Task: estimate the r2SCAN+rVV10 result for orthorhombic Ge4Te9 in Pca2_1, orthorhombic.
Answer: ratio of bulk modulus to shear modulus 1.53, longitudinal sound velocity v_L 2.26 km s⁻¹, transverse acoustic velocity 1.33 km s⁻¹, mean sound speed 1.48 km s⁻¹, Debye temperature 134 K and minimal lattice thermal conductivity (k_min) 0.25 W/(m K)

Q: What does HSE06 hybrid DFT give for cubic perovskite strontium ferrate(IV) (+1.5% biaxial strain parallel to (110))?
A: The near-Fermi-level density of states (DOS, window half-width ≈ 0.2 eV) is 0.081 states/eV per atom, the degree of spin polarisation around E_F is 100 %, the max. atomic spin moment m_s is 3.665 μ_B, the strain-induced change in total energy is 5.347 meV/atom and the mean in-plane normal stress in the tension-positive convention is 4.941 GPa.
Experiment gives unstrained SrFeO3 (cubic perovskite, Pm-3m) an ordered moment of 2.96 μB (single crystal, for Fe, 2 K, single-crystal neutron diffraction).

Q: What does r2SCAN meta-GGA give for the (010) surface of LaTmO3 in Pnma (ending in half a plane of LaO over O, from the bulk band edges) (remark: 4f levels left out)?
A: The valence band maximum below the vacuum level is 4.13 eV.

Task: estimate the r2SCAN+rVV10 result for triclinic PaHBr6 in P-1, triclinic.
Answer: shortest H–Br bond length 1.71 Å and shortest Pa–Br bond length 2.66 Å

Q: What does RPA@r2SCAN give for CrVF6 in R-3?
A: The E_f is -2.95 eV/atom.

Q: What does GGA-PBEsol give for rhombohedral SrIrGe2 in R-3m, rhombohedral (remark: without LO-TO splitting)?
A: The highest optical phonon frequency at Γ is 203 cm^-1.

Task: estimate the r2SCAN+rVV10 result for orthorhombic Pd(IO3)2 (palladium iodate) in Pbca, orthorhombic.
Answer: shortest I–O bond length 1.82 Å and shortest Pd–O bond length 2.00 Å

Q: What does r2SCAN meta-GGA give for Ca2(CN2)Cl2 in C2/m?
A: The energy above the hull (EAH) is 0.0 meV/atom, the cohesive energy (E_coh) is 5.20 eV/atom and the ρ is 2.48 g/cm³.

Task: estimate the OFR2 result for trigonal CdIr2Sn2 in P-3m1, trigonal (+2% biaxial strain parallel to (0001)).
Answer: mean atomic volume 19.6 Å³ per atom

Task: estimate the HSE06 hybrid DFT result for orthorhombic BeCoSbS2 in Pca2_1, orthorhombic.
Answer: calculated direct band gap 1.67 eV

Q: What does GGA-PBEsol give for antiperovskite Gd3AlC?
A: The calculated energy band gap is 0.00 eV.

Q: What does r2SCAN with HSE06 band edges give for V_{Ta} in orthorhombic La2Ta3O8S2 in Pnnm, orthorhombic (at (0, 0, 0.29) on a 4e lattice site) (remark: Its formation energy is below zero at every Fermi level, so either the crystal takes up this defect in bulk, or a competing phase that would limit it isn't listed)?
A: The spectral width of the emission at T = 300 K (e⁻ capture, initial q = +1) is 0.34 eV.